Simulation summary

Within PET-OMat-S+D3(BJ) (machine-learned potential), a 2D form of 3R-MoSe₂ (3 monolayers) is found to have a cleavage energy of 0.6 J/m².
K2AgRhF6 [Cc] was studied in DFT-PBEsol, where its density equals 4.25 g/cm³.
Within r2SCAN+D4, monoclinic Cl₄OSi₃ [P2₁/m, monoclinic] is found to have a formation energy of -1.4 eV per atom.
Within r2SCAN+D3(BJ), tetragonal RuSe₂ [P4₂/mnm, tetragonal] is found to have a volume of 20 Å³ per atom. Measurements on RuSe2 (Pa-3) find a volume of 17.41 Å³/atom (diffraction).
Ir (under biaxial strain of +3% in the (001) plane, other dimensions fixed) was studied in DFT-PBE, where its resistivity times mean free path, ρλ (in the basal plane) equals 3.717 10⁻¹⁶ Ω m² and its resistivity times mean free path, ρλ (along c) equals 3.985 10⁻¹⁶ Ω m².
Cr3RhN [Pm-3m] (no spin) was studied in DFT (r2SCAN), where its formation energy equals -0.1 eV per atom.
Within r2SCAN+U, orthorhombic CrO₃ [Ama2, orthorhombic] is found to have a density of 2.82 g/cm³ and an energy above competing phases of 64 meV/atom. Experiment gives CrO3 (Ama2) a density of 2.8 g/cm³.
The (110) surface of HfSiO4 [I41/amd] (9.3 Å film) was studied in DFT-PBEsol, where its surface ionization energy equals 7.9 eV.
orthorhombic B₄HfMn [Cmmm, orthorhombic] was studied in DFT (r2SCAN), where its largest atomic moment equals 1.74 μB, its magnetisation equals 0.00 T, its size of the spin polarisation at Fermi level equals 0.0 % and its lead of parallel spins over the best other order equals -29 meV per magnetic atom.
Within DFT (LDA), MgSnO2 [P4mm] is found to have an electron effective mass of 0.51 electron masses.
tetragonal Al₃Ge₄Pd₂ [I4/mmm, tetragonal] was studied in DFT-PBEsol, where its density equals 6.61 g/cm³ and its states at Fermi level equals 0.32 per eV per atom.
monoclinic F₂O₉Pb₂Ti₄ [C2/m, monoclinic] was studied in DFT (r2SCAN), where its volume equals 12 Å³ per atom.
hexagonal BIr [P6̄m2, hexagonal] was studied in r2SCAN+rVV10, where its volume equals 11 Å³ per atom.
Within DFT (r2SCAN), rhombohedral GeMgO₃ [R3̄c, rhombohedral] is found to have a volume of 11 Å³ per atom. Measurements on GeMgO3 (C2/c) find a volume of 10.88 Å³/atom (293 K, diffraction).
Within DFT (r2SCAN), Fe(SO4)F [C2/c] (start: r²SCAN) is found to have a band gap of the r2SCAN run from which G0W0 starts of 1.95 eV.
monoclinic Ce₂HfO₆Yb [P2₁/c, monoclinic] was studied in r2SCAN+U, where its density equals 8.44 g/cm³ and its energy above competing phases equals 14 meV/atom.
Within DFT (r2SCAN), tetragonal CuPtTi [I4mm, tetragonal] is found to have a formation energy of -0.7 eV per atom.
cubic LaMg₂ [Fd3̄m, cubic] was studied in DFT (r2SCAN), where its density of states within about 0.2 eV of the Fermi level equals 0.781 states/eV per atom.
Within r2SCAN+rVV10, tetragonal BrHSr [P4/nmm, tetragonal] is found to have a formation energy of -1.6 eV per atom.
tetragonal BC₂U₂ [I4/mmm, tetragonal] was studied in DFT (r2SCAN), where its largest atomic moment equals 0.39 μB, its magnetisation equals 0.00 T, its size of the spin polarisation at Fermi level equals 0.0 % and its lead of parallel spins over the best other order equals -36.1 meV per magnetic atom.
cubic Au₃Cu [Pm3̄m, cubic] was studied in EAM (force field), where its volume equals 16 Å³ per atom. In the lab, it shows a volume of 15.58 Å³/atom (diffraction).
CaPt5 [P6/mmm] was studied in DFT-PBEsol, where its phonon-limited resistivity at 300 K equals 18 μΩ cm.
tetragonal SeSiTi [P4/nmm, tetragonal] was studied in DFT (LDA), where its bulk modulus equals 135 GPa.
trigonal Na₂O₆S₂ [P321, trigonal] was studied in DFT (r2SCAN), where its volume equals 14 Å³ per atom.